Computed values

With MVS, we obtain for an atomically thin sheet of GaSe (two layers, turned 180°, Se over Se) an E_vac − E_VBM of 6.18 eV.
With HSE06, we obtain for the vacancy–H complex (V(N)–Hᵢ) in sinoite (Si₂N₂O) (remark: v_N–H_i can rearrange into a lower defect) a metastable (2+/1+) double donor level above the valence band of 2.50 eV, a metastable (2+/1+) double donor level below the conduction band of 4.11 eV, a metastable (1-/2-) double acceptor level above the valence band of 4.66 eV and a metastable (1-/2-) double acceptor level below the conduction band of 1.95 eV.
Calculations on CoNi3Ag4 in R3m with EAM (force field) yield an arithmetic mean of the Voigt and Reuss shear moduli of 40.95 GPa, a Hill-averaged Young's modulus of 111.0 GPa, a second-order elastic constant C11 of 193.4 GPa, a second-order elastic constant C12 of 98.55 GPa, a second-order elastic constant C13 of 89.35 GPa and a second-order elastic constant C33 of 215.3 GPa.
Calculations on wurtsalt ZrZnN₂ with r2SCAN (remark: signs depend on the cell's orientation) yield an electronic contribution to the electro-optic coefficient r22 of 0.62 pm/V, an electronic contribution to the electro-optic coefficient r51 of -0.39 pm/V, an electronic contribution to the electro-optic coefficient r13 of -0.32 pm/V and an electronic contribution to the electro-optic coefficient r33 of -0.79 pm/V.
Calculations on trigonal Ta₂BaO₆ in P-31m, #162 (+3% biaxial strain in the (11-20) plane) with TASK yield a theoretical minimum direct band gap of 5.572 eV. In the lab, unstrained Ta2BaO6 (tetragonal, P4/mbm) shows a band gap of 3.8 eV.
With r2SCAN with HSE06 band edges, we obtain for an Ag-site vacancy in rhombohedral BiAgS₂ in R-3m, #166 (in the growth that favours it most) a defect formation energy ΔHD,q (q = 0, EF = EV) of 0.43 eV and a defect formation energy ΔHD,q (q = -1, EF = EV) of 0.43 eV.
With r2SCAN, we obtain for half-Heusler ScPdSb in F-43m a Sc-projected ⟨ωph⟩ of 206 cm^-1, a Pd-projected ⟨ωph⟩ of 132 cm^-1 and a Sb-projected ⟨ωph⟩ of 137 cm^-1.
With G0W0 from r2SCAN, we obtain for tetragonal Al₅In₄As₉ in I-4m2, #119 (start: r²SCAN, carriers: holes) an assured G0W0 hole DOS effective mass of 0.50 mₑ.
With r2SCAN, we obtain for trigonal CuNi₂ in P-3m1, #164 a logarithmic derivative of the magnetic moment with respect to volume of 1.22 and an incompressibility K of 197 GPa.
Calculations on monoclinic Au₂Y₅ in C2/c, #15 with r2SCAN yield a ρλ along the worst axis of 72.6 ×10⁻¹⁶ Ω m².
Calculations on monoclinic DyP₅ in P2₁/m, #11 (at 600 K) with r2SCAN yield a κL,a of 3.0 W/(m K), a LTC along the b-axis of 4.4 W/(m K) and a κph ∥ c of 3.8 W/(m K).
Calculations on BaAuGaSe3 in Pccn with r2SCAN yield a magnetic moment of 0.00 μB/atom.
Calculations on a tetragonal Nb₅Se₄(101) slab in I4/m, #87 (9.7 Å film) with r2SCAN yield a mean NN distance of 2.611 Å, a vertical distance between the film's topmost and bottommost nuclei of 8.529 Å and a shortest interatomic contact of 2.499 Å.
With PET-MAD-S 1.6 (machine-learned potential), we obtain for Zn4AuCu in P4/mmm a lowest ω_opt(Γ) (< 0 if imaginary) of 73.80 cm^-1.
Calculations on ZnInGaSe3S in P1 (at 600 K) with r2SCAN+rVV10 yield a lattice thermal conductivity of 3.1 W/(m K), a lattice thermal conductivity κl in the absence of isotopic disorder of 3.1 W/(m K), a phonon thermal conductivity κph in grains of size 100 nm of 2.0 W/(m K), a lattice thermal diffusivity of 1.9 mm²/s, a volumetric specific heat at constant volume of 1.65 MJ/(m³ K) and a specific-heat-weighted anharmonic phonon linewidth in percent of frequency of 2.6.
Calculations on NOF in P212121 with r2SCAN+rVV10 yield a heat of formation of -0.51 eV per atom.
With r2SCAN, we obtain for orthorhombic CuAuZr₂ in Pmm2, #25 a heat of formation of -0.30 eV per atom.
Calculations on a neutral Cu vacancy in Sm2Pd5Cu5 in Pmmm (Cu-rich) with r2SCAN yield a formation energy of 1.36 eV.
With r2SCAN, we obtain for Ru (+1% uniaxial strain along [1-100]) (remark: doubtful: the k-mesh, or the interpolation on it, may be too coarse) a lowest ω_opt(Γ) (< 0 if imaginary) of 195.3 cm^-1.
With r2SCAN+rVV10, we obtain for triclinic C₄₀H₂₄N₂Ni₂O₁₀ in P-1, #2 an energy offset ΔE to the next same-spin valence band of 0.38 eV.
Calculations on 3R beta-CuCNS (+1.6% uniaxial strain along [11-20]) with M11-L yield a hole effective mass mh* harmonically averaged over directions of 0.857 mₑ.
Calculations on hexagonal Sb₂O₃ in P6₃mc, #186 (at 12 GPa) with SOGGA11-X yield a theoretical minimum direct band gap of 2.980 eV. As measured, Sb2O3 (orthorhombic, Pccn) at ambient pressure has an optical gap of 3.3 eV.
Calculations on trigonal Sn₃GaAs₅ in P3m1, #156 with r2SCAN+rVV10 yield a heat of formation of -0.09 eV per atom.
With HSE06, we obtain for cubic antiperovskite BiSr₃N a theoretical bandgap of 0.94 eV. In experiments on it, the band gap is 0.89 eV (powder, diffuse reflectance).